{"compound": "Rb2Zn3S4 (rubidium zinc sulfide)", "space_group": "Ibam, No. 72", "method": "hybrid DFT (HSE06)", "calculated band gap [eV]": 3.73}
{"compound": "La2InGa4Al3", "space_group": "P-4m2", "method": "DFT (r2SCAN)", "calculated band gap [eV]": 0.00}
{"compound": "FrTa(PO4)2", "space_group": "C2/m", "method": "hybrid DFT (HSE06)", "calculated band gap [eV]": 5.07}
{"compound": "KY2NbO6", "space_group": "C2/m", "method": "hybrid DFT (HSE06)", "calculated band gap [eV]": 5.35}
{"compound": "Ca2MnNbO6 (calcium manganese niobium oxide)", "space_group": "P1, No. 1", "method": "hybrid DFT (HSE06)", "calculated band gap [eV]": 0.11}
{"compound": "K2Cu2US4 (potassium copper uranium sulfide)", "space_group": "C2/m, No. 12", "method": "hybrid DFT (HSE06)", "calculated band gap [eV]": 2.13}
{"compound": "K2YBiS4 (potassium yttrium bismuth sulfide)", "space_group": "P2/m, No. 10", "system": "uniaxial strain ε = +0.75% along [100]", "method": "GW (G0W0 from r2SCAN)", "calculated band gap [eV]": 3.29}
{"compound": "BaRu2SiP", "space_group": "I4mm, No. 107", "method": "revTPSS", "calculated band gap [eV]": 0.00}
{"compound": "Pb3CdS4 (lead cadmium sulfide)", "space_group": "P4/mmm, No. 123", "system": "chemically ordered, P4mm", "method": "hybrid DFT (HSE06)", "calculated band gap [eV]": 0.73}
{"compound": "Sc3NiN", "space_group": "Cmcm", "method": "DFT (r2SCAN)", "calculated band gap [eV]": 0.00}
{"compound": "NaMnRhSe3 (sodium manganese rhodium selenide)", "space_group": "Cmcm, No. 63", "method": "hybrid DFT (HSE06)", "calculated band gap [eV]": 0.50}
{"compound": "NaLi2CrCl6 (sodium lithium chromium chloride)", "space_group": "C2/c, No. 15", "method": "hybrid DFT (HSE06)", "calculated band gap [eV]": 3.79}
{"compound": "Ti-Nb-W-Al compound TiNb3W3Al", "space_group": "R3, No. 146", "method": "hybrid DFT (HSE06)", "calculated band gap [eV]": 0.00}
{"compound": "CaFeOSe", "space_group": "P21, No. 4", "method": "hybrid DFT (HSE06)", "calculated band gap [eV]": 2.95, "experiment": "CaFeOSe (orthorhombic layered, corner-shared FeSe2O2 tetrahedra, Pnma): band gap 1.83 eV (single crystal, 300 K, single-crystal optical absorption)"}
{"compound": "BaV2O6·H2O", "space_group": "P212121, No. 19", "method": "HSEsol", "calculated band gap [eV]": 4.89}
{"compound": "Y2ScInN4 (yttrium scandium indium nitride)", "space_group": "P4/mmm, No. 123", "method": "r2SCAN+D3(BJ)", "calculated band gap [eV]": 0.30}